Simulation summary

At the HSE06 level, chalcopyrite lithium indium ditelluride (space group I-42d) shows a calculated least direct gap of 2.31 eV. In the lab, LiInTe2 (I-42d) shows a band gap of 1.46 eV (chalcopyrite).
At the HSE06 level, Hf3N4 (trihafnium tetranitride) (space group Pnma) shows a calculated band gap of 1.83 eV. Measurements on Hf3N4 (cubic (c-Hf3N4), I-43d) find a band gap of 1.8 eV.
According to r2SCAN+rVV10, NaAu(CN3S2)2·3H2O (space group P-1) has a nearest neighbours (O–H) of 0.97 Å, a nearest neighbours (N–N) of 1.28 Å, a nearest neighbours (C–N) of 1.34 Å, a nearest neighbours (N–S) of 1.69 Å, a nearest neighbours (C–S) of 1.70 Å and a nearest neighbours (Au–S) of 2.30 Å.
At the r2SCAN shifted to the HSE06 gap level, NaZn4AsP2 (space group R-3m) shows a refractive index at long wavelengths of 3.21, an electronic permittivity of 10.3, a refractive index at 589 nm of 3.93, a birefringence at long wavelengths of 0.210, a birefringence at 589 nm of 0.453 and an onset of direct absorption at 1 per μm of 1.60 eV.
At the r2SCAN+rVV10 level, Rb2U2ZrS6 (space group C2/m) shows a spin polarisation of current of 100 %.
According to LDA, RbCuS (space group P6_3/mmc) has a lowest optical phonon at the zone centre (negative if imaginary) of 67.20 cm⁻¹.
At the r2SCAN+rVV10 level, amorphous Te37Se32Ge31 (remark: a learned potential made the glass; its conductivities tend to be high) shows a Cahill-Pohl minimum thermal conductivity at 300 K of 0.25 W/(m K), a Cahill-Pohl minimum thermal conductivity at high temperature of 0.26 W/(m K), a longitudinal speed of sound of 2.24 km/s and a transverse speed of sound of 1.22 km/s.
At the r2SCAN level, double perovskite tricalcium tungstate (ε_biax = +2.4% in the (100) plane) shows an energy relative to the unstrained cell of 11.07 meV/atom and a mean in-plane stress, positive in tension of 5.589 GPa.
According to r2SCAN + SOC, electron transport in ErSeI (space group Pmmn) has a highest power factor over relaxation time (300 K) of 18 ×10¹⁰ W/(m K² s), a highest power factor over relaxation time (600 K) of 49 ×10¹⁰ W/(m K² s) and a highest power factor over relaxation time (900 K) of 75 ×10¹⁰ W/(m K² s).
At the r2SCAN level, scheelite-type strontium tungsten oxide shows a specific heat at 300 K of 0.345 J/(g K).
According to r2SCAN, MoMnGaC (space group P63mc) has a field gradient Vzz (Mo) of 0.72 ×10²¹ V/m², a field gradient's asymmetry (Mo) of 0.00, a quadrupole coupling size (Mo) of 0.382 MHz, a highest NQR line (Mo) of 0.114 MHz, a field gradient Vzz (Mn) of -0.48 ×10²¹ V/m² and a field gradient's asymmetry (Mn) of 0.00.
According to r2SCAN+U, Fe2O(SO4)2 (space group C2/m) has an energy above hull of 5 meV/atom and a density of 3.42 g/cm³.
According to HSE06 + SOC, Y2S3 (diyttrium trisulfide) (space group Pnma) has a undoped Seebeck coefficient with scattering by density of states (900 K) of -725 μV/K.
At the r2SCAN+rVV10 level, SrSb2 (space group Pnma) shows a states at the Fermi level of 0.13 per eV per atom.
At the r2SCAN level, Ca2Hg9Zn8 (space group R-3m) shows a density of 10.03 g/cm³, an energy above competing phases of 133 meV/atom, a cohesive energy of 1.14 eV/atom and a states at Fermi level of 0.42 per eV per atom.
According to BEEF-vdW, TaMoSe4 (space group Cm) (remark: doubtful: it includes the strain energy of another functional's geometry) has an energy of formation of -0.69 eV per atom.
At the r2SCAN level, KCN (potassium cyanide) (space group Pmmn) shows an electron mass (along b) of 0.70 m_e, an electron mass (along a) of 1.7 m_e and an electron mass (along c) of 3.4 m_e.
At the r2SCAN with HSE06 band edges level, the point defect V_Mo in In2MoO6 (space group P4_2/mnm) (growth conditions giving the lowest defect formation energy) (remark: further charges may be stable) shows a formation energy with Fermi level at valence band top (charge +4) of 4.33 eV, a formation energy with Fermi level at valence band top (charge +3) of 4.91 eV, a formation energy with Fermi level at valence band top (charge +2) of 6.28 eV, a formation energy with Fermi level at valence band top (charge +1) of 7.16 eV, a formation energy with Fermi level at valence band top (charge 0) of 8.49 eV and a formation energy with Fermi level at valence band top (charge -1) of 10.42 eV.
According to r2SCAN+rVV10 shifted to the HSE06 gap, Cs2Ni2PdS4 (space group Fmmm) has a refractive index at long wavelengths of 2.45, an electronic permittivity of 5.99, a refractive index at 589 nm of 2.70, a birefringence at long wavelengths of 0.206, a birefringence at 589 nm of 0.232 and an onset of direct absorption at 1 per μm of 2.56 eV.
According to r2SCAN+rVV10, Y8Ge3BiTe4 (space group R-3m) has a quadrupole coupling size (Bi) of 36.7 MHz and a highest NQR line (Bi) of 6.12 MHz.
According to r2SCAN, La3IrAu2 (space group C2/m) has a states at the Fermi level per eV per atom of its element (La 5d) of 0.60, a states at the Fermi level per eV per atom of its element (La 4f) of 0.076, a states at the Fermi level per eV per atom of its element (Ir 5d) of 0.080 and a states at the Fermi level per eV per atom of its element (Au 5d) of 0.028.
According to r2SCAN+rVV10 shifted to the HSE06 gap, C14H11EuN2O11 (space group P-1) has a refractive index at 589 nm (at 23° from c) of 1.54, a refractive index at 589 nm (at 19° from b) of 1.85 and a refractive index at 589 nm (at 27° from a) of 1.95.
According to N12-SX, the (11-20) surface of YAlCO (space group P63mc) (8.6 Å film) has a surface electron affinity of 1.53 eV.
At the r2SCAN level, La2Cu4AuGa3 (space group P-4m2) shows an energy of formation of -0.45 eV per atom.
At the r2SCAN+U level, MnVO4 (space group Imma) shows an energy of formation of -2.20 eV per atom.
At the r2SCAN level, Sr2YZrO6 (space group P2_1/c) shows a states at the Fermi level of 0.66 per eV per atom.
According to r2SCAN, Yb2Tl (space group Pnma) has a volume of 29.4 Å³ per atom. In experiments on Yb2Tl (Pnma), the volume is 31.13 Å³/atom (diffraction).
According to r2SCAN, the (021) facet of Sr3In2Ge (space group Cmcm) (top layer In, then Sr and In) has a surface energy of 0.64 J/m².
At the r2SCAN level, La4AgGa3 (space group P4/mmm) shows a unscreened plasma energy of free electrons of 2.69 eV, a least unscreened plasma energy over polarisations of 2.53 eV, a lowest plasmon of 12.07 eV, a plasmonic quality −ε1/ε2 at 633 nm of 0.18, a sunlight absorbed by an opaque piece of 39 % and a daylight through a 10 nm film of 22 %.
According to r2SCAN+rVV10, Ba2BiAs2 (space group Immm) has a states at Fermi level with spin-orbit coupling of 0.38 per eV per atom.
According to HSE06, CsBeVSe3 (space group Cmcm) has a calculated least direct gap of 1.29 eV.
At the r2SCAN level, NaTmS2 (space group R-3m) shows an electron Frohlich coupling of 1.87, an electron polaron binding of 73 meV, an electron polaron mass of 0.80 m_e, a hole Frohlich coupling of 2.24, a hole polaron binding of 87 meV and a hole polaron mass of 1.5 m_e.